DFT results

Crystal & Symmetry & Case & Theory & Remark & Result & experimental value \\
\hline
MnIrSi & Pnma, No. 62 & (100) facet, Mn-terminated, with Ir beneath & r2SCAN meta-GGA & - & Mn surface-atom displacement along the outward normal, referenced to the slab center -0.28 Å & - \\
Ta2O5 & Cm & - & r2SCAN meta-GGA & - & shear modulus 78.6 GPa; Young modulus 200 GPa; ν 0.27; ρ 8.20 g/cc; bulk modulus (K) 146 GPa; AU 0.54 & Ta2O5 (phase not stated): shear modulus 58 GPa (effective C44 of textured sputtered film, surface acoustic waves), Young's modulus 133 GPa (film, dual ion beam sputtered), Poisson's ratio 0.29 (film); Ta2O5 (rhombic): density 8.2 g/cm³ \\
Ba2AgZn4Al3 & P-4m2, No. 115 & - & r2SCAN meta-GGA & - & nearest-neighbour Zn–Al distance 2.66 Å; nearest-neighbour Ag–Zn distance 2.67 Å; nearest-neighbour Ba–Al distance 3.52 Å & - \\
Zr4FeCo & I422, No. 97 & - & DFT-LDA & - & N(E) within ~0.4 eV of EF 1.088 states/eV per atom & - \\
YInAl & P-6m2 & - & r2SCAN meta-GGA & - & average volume per atom 23.0 Å^3/atom & - \\
TlMnMoO6 & P312 & - & r²SCAN+U & - & ΔHf -1.61 eV atom⁻¹ & - \\
Zr2TiO6 & P4_2/mnm, No. 136 & - & r2SCAN meta-GGA & - & Vzz at the Zr nucleus 6.63 ×10²¹ V/m²; asymmetry parameter η of the Zr EFG tensor 0.73; abs(CQ) for Zr 28.2 MHz; position of the highest-frequency peak in the zirconium NQR spectrum 7.81 MHz; Vzz at the Ti nucleus -2.22 ×10²¹ V/m²; asymmetry parameter η of the Ti EFG tensor 0.10 & - \\
PrBi2O4Br & P4/mmm, No. 123 & - & r2SCAN meta-GGA & - & Pugh's ratio B/G 1.92; longitudinal sound velocity 3.84 km s⁻¹; transverse sound velocity 2.13 km s⁻¹; average acoustic velocity 2.37 km s⁻¹; Debye temp. 268 K; minimal lattice thermal conductivity (k_min) 0.65 W/m-K & - \\
hcp Cu & P6_3/mmc, No. 194 & - & MACE-MPA-0 (machine-learned potential) & - & average volume per atom 12.0 Å^3/atom & Cu (Fm-3m): volume 11.49 Å³/atom (180 K, diffraction) \\
FeP3O11 & C2/c, No. 15 & (10-1) facet, O-terminated, with O beneath, from the bulk band edges & r²SCAN+U & - & surface ionization potential (IP) 9.60 eV & - \\
Ti2Fe3As2 & R3m, No. 160 & - & r2SCAN meta-GGA & - & n-type DOS effective mass 27 m_0; effective density of states in the conduction band at 300 K 3.5e+21 cm⁻³; CB1–CB2 separation 0.00 eV; effective mass of a hole (m*h) 0.84 m_0; hole DOS mass mdh 1.9 m_0; effective density of states at the valence band edge at 300 K 6.3e+19 cm⁻³ & - \\
C10H12N2O6SZn & C2/c, No. 15 & - & r²SCAN+rVV10 & - & stiffness matrix element C46 -1.5 GPa & - \\
CaIn2Bi & I-4m2, No. 119 & - & r²SCAN+rVV10 & - & density of states at the Fermi energy 0.38 per eV per atom & - \\
Y2InSn2 & P4/mbm, No. 127 & (100) facet, 15.4 Å thick & r2SCAN meta-GGA & doubtful & N(E) within ~0.2 eV of EF 0.420 states/eV per atom & - \\
Na3DyTm2Te6 & C2/m & - & r²SCAN+rVV10 & - & average volume per atom 30.5 Å^3/atom & - \\
Fm-3m Ni(111) on R-3m GaGeTe(0001) & - & - & r²SCAN+rVV10 & this method failed a lab check: work of separation & work of separation 1.07 J/m2 & - \\
ScS (100) [Fm-3m]/GaSb (110) [F-43m] interface & - & - & r²SCAN+rVV10 & - & minimum interfacial distance 2.77 Å; interface dipole potential step ΔV -1.94 eV & - \\
NiGeO3 & R-3, No. 148 & temperature: 300 & r²SCAN+U & - & four-phonon contribution to the total scattering rate of heat-carrying phonons at 300 K (BTE, r2SCAN+U) 3.0 %; r2SCAN+U BTE phonon MFP at 50% thermal conductivity accumulation at 300 K 73.4 nm & - \\
WRh2 & Immm & - & GGA-PBEsol & - & transverse elastic wave velocity in the polycrystal 3.065 km s⁻¹; Debye temperature from elastic wave velocities 421.5 K & - \\
BaBe2H6 & C2/c, No. 15 & - & r2SCAN meta-GGA & - & splitting of the top two valence bands 0.24 eV & - \\
Ta4Nb2C5 & C2/m & - & r2SCAN meta-GGA & - & ρ 12.15 g/cc; decomposition energy (negative if stable) 5 meV per atom; atomization energy per atom 8.23 eV atom⁻¹; total density of states (TDOS) at EF 0.33 per eV per atom & - \\
TaTeO5 & P1, No. 1 & - & r2SCAN meta-GGA & - & splitting of the top two valence bands 0.57 eV & - \\
RbNdO2 (10-14) [R-3m]/CdTe (110) [F-43m] stack & - & - & r²SCAN+rVV10 with HSE06 band edges & 4f levels left out & valence band discontinuity ΔEv (positive if higher in RbNdO2) -1.14 eV; conduction band discontinuity ΔEc (positive if higher in RbNdO2) 2.36 eV & - \\
CrPt5P & P4/mmm, No. 123 & - & r2SCAN meta-GGA & - & ΔHf -0.42 eV atom⁻¹ & - \\